Simulation summary

compound & space group & system & functional & remark & result & measured \\
\hline
GaTaO4 (gallium tantalate) & Cmmm, #65 & - & RS-DDH+SOC & - & calculated E_g 4.16 eV & GaTaO4 (P2/c): band gap 4.61 eV (powder, diffuse reflectance) \\
PbTiO3(210) [P4mm]/Ba2PbO4(001) [I4/mmm] & - & - & r²SCAN+rVV10 with HSE06 band edges & - & VBM of the film relative to the substrate 1.50 eV; CBM of the film relative to the substrate 1.95 eV & - \\
Ca3InP3 & Pnma, #62 & - & r2SCAN & - & first-order pressure coefficient of the electronic gap -28.2 meV/GPa; calculated band gap volume deformation potential 1.43 eV; calculated slope of the minimum direct gap vs. ln(V/V_0) 1.43 eV; bulk modulus of elasticity 50.9 GPa & - \\
K2CaCl4 & C2/m & - & HSEsol & - & calculated E_g 6.33 eV & - \\
AlP(110) [F-43m]/ZnSiAs2(110) [I-42d] & - & - & r²SCAN+rVV10 with dielectric-dependent hybrid r²SCAN band edges & not checked against measurements & VBM of the film relative to the substrate -1.13 eV; CBM of the film relative to the substrate -0.35 eV & - \\
Sc2TiN3 & P-3m1, #164 & double counting: fixed, bands: r2scan, kelvin: 600, wavelength: 633 & r²SCAN+DMFT at 600 K with no U on the anions and a fixed double counting, paramagnetic, from the conductivity under 0.5 eV & - & DMFT plasma frequency from the optical conductivity below 0.5 eV 4.07 eV & - \\
Sc3Rh2Pt & P4/mmm & - & SevenNet-0 (machine-learned potential) & - & C44 27.41 GPa; Poisson's ratio (Hill) 0.440; polycrystalline longitudinal sound velocity 4.601 km/s; transverse wave speed c_T in a polycrystalline solid 1.504 km/s; Debye temperature from elastic wave velocities 196.9 K & - \\
ScCu2Au & I4/mmm, #139 & - & r2SCAN & - & 3d-projected electron count per Sc site in the occupied bands 2.0; normalized first moment of the occupied Sc 3d projected density of states about E_F -2.66 eV; 3d-projected electron count per Cu site in the occupied bands 9.7; normalized first moment of the occupied Cu 3d projected density of states about E_F -3.06 eV; 5d-projected electron count per Au site in the occupied bands 9.6; normalized first moment of the occupied Au 5d projected density of states about E_F -5.41 eV & - \\
Bi2MgO6 & P42/mnm & (100) surface, ending in 3 O over Bi2Mg & r2SCAN & - & Δz of surface O (positive away from the slab center) 0.13 Å & - \\
TiIrGe & P-6m2, #187 & - & RPA@r²SCAN & - & formation energy -0.72 eV/atom & - \\
Gd3Ga5O12 (gadolinium gallium garnet) & Ia-3d, #230 & - & r2SCAN & - & electric field gradient V_zz at Gd -9.22 ×10²¹ V/m²; Gd-site field-gradient asymmetry parameter 0.68; Gd quadrupolar coupling constant C_Q (absolute value) 283 MHz; maximum gadolinium nuclear quadrupole resonance (NQR) frequency 152 MHz; electric field gradient V_zz at O 6.22 ×10²¹ V/m²; O-site field-gradient asymmetry parameter 0.62 & - \\
HfRu2PdIn2 & P4/mmm, #123 & - & r2SCAN & - & net spin moment 0.00 Bohr magnetons per atom & - \\
BiS2 (bismuth disulfide) & C2/m, #12 & free carriers (electrons) & r²SCAN+SOC & The undoped crystal's own electrons and holes change the coefficient by 10 μV/K or more up to 10¹⁸ per cm³ at 900 K, and the second set's often at heavier doping and lower temperature too. Those values hang on the gap, and on giving electrons and holes the same relaxation time. r2SCAN usually makes a gap too narrow. HSE06 gives these bands a gap of 1.23 eV & maximum power factor per unit relaxation time (PF/τ) at 300 K 8.3 ×10¹⁰ W/(m K² s); maximum power factor per unit relaxation time (PF/τ) at 600 K 21 ×10¹⁰ W/(m K² s); maximum power factor per unit relaxation time (PF/τ) at 900 K 31 ×10¹⁰ W/(m K² s) & - \\
Hg0.5Mg0.5S0.6875Te0.3125/Cd0.6875Mg0.3125Se on GaSb(001) & - & - & HSE06+SOC & - & CBM of the second layer relative to the first layer 0.274 eV; VBM of the first layer relative to the second layer 0.449 eV; calculated band gap of the first layer 1.198 eV; calculated band gap of the second layer 1.921 eV & - \\
Ba3Ru2IrO9 & R-3m, #166 & - & r2SCAN & metallic, and in good metals electrons carry most of the heat & Pugh ratio (K/G) 2.40; speed of sound (longitudinal) 4.84 km/s; v_t 2.51 km/s; Debye-averaged speed of sound 2.81 km/s; Debye temperature 347 K; amorphous limit of the lattice thermal conductivity 0.95 W/m·K & - \\
RbLaNb2O7 & Imma & - & r2SCAN & - & electric field gradient V_zz at Rb 4.99 ×10²¹ V/m²; Rb-site field-gradient asymmetry parameter 0.93; Rb quadrupolar coupling constant C_Q (absolute value) 16.1 MHz; maximum rubidium nuclear quadrupole resonance (NQR) frequency 9.15 MHz; electric field gradient V_zz at La -10.2 ×10²¹ V/m²; La-site field-gradient asymmetry parameter 0.83 & - \\
LiTaO2 & P63/mmc, #194 & free carriers (electrons) & HSE06+SOC & - & S at carrier concentration 1e+18 cm⁻³ and T = 600 K -732 μV K⁻¹; S at carrier concentration 1e+19 cm⁻³ and T = 600 K -534 μV K⁻¹; S at carrier concentration 1e+20 cm⁻³ and T = 600 K -340 μV K⁻¹; S at carrier concentration 1e+21 cm⁻³ and T = 600 K -165 μV K⁻¹ & - \\
cubic hafnium(IV) nitride & - & - & r2SCAN & - & pressure shift rate of the highest-frequency vibrational mode 2.1 cm-1/GPa; mode Grüneisen parameter γ(ω_max) 0.66; minimum mode Grüneisen parameter for frequencies at or above 50 cm-1 0.66; bulk modulus of elasticity 216 GPa & bulk modulus 227 GPa (powder, compression measurements) \\
TiZn2Si & P4/mmm, #123 & -1% biaxial strain in the (001) plane & SOGGA & - & mean atomic volume 13.5 Å³ per atom & - \\
Pd3P2S8 & P-3m1 & - & r²SCAN+rVV10 & - & formation energy -0.38 eV/atom & - \\
Ba6Mg19Al4 & F-43m, #216 & H interstitial & BEEF-vdW & in a cell of 29 atoms & single-atom hydrogen binding energy in the host 0.92 eV; volume occupied by a single inserted H atom -9.3 Å3 & - \\
Cs2Rb3TlCl6 & C2/m, #12 & - & r²SCAN+rVV10 shifted to the HSE06 gap & - & direct absorption onset at α = 1 μm⁻¹ 5.28 eV; calculated absorption onset relative to the band gap 0.06 eV; direct absorption onset at α = 10 μm⁻¹ 5.65 eV; direct contribution to the absorption coefficient at 589 nm 0.00 per μm; ideal solar cell efficiency for a 0.5 μm thick absorber with direct absorption only 0.0 % & - \\
CsCeZnTe3 & Cmcm, #63 & - & r²SCAN+rVV10 & - & net spin moment 0.00 Bohr magnetons per atom & - \\
TlMn4O8 & C2/m, #12 & - & r²SCAN+U & - & net spin moment 1.00 Bohr magnetons per atom & - \\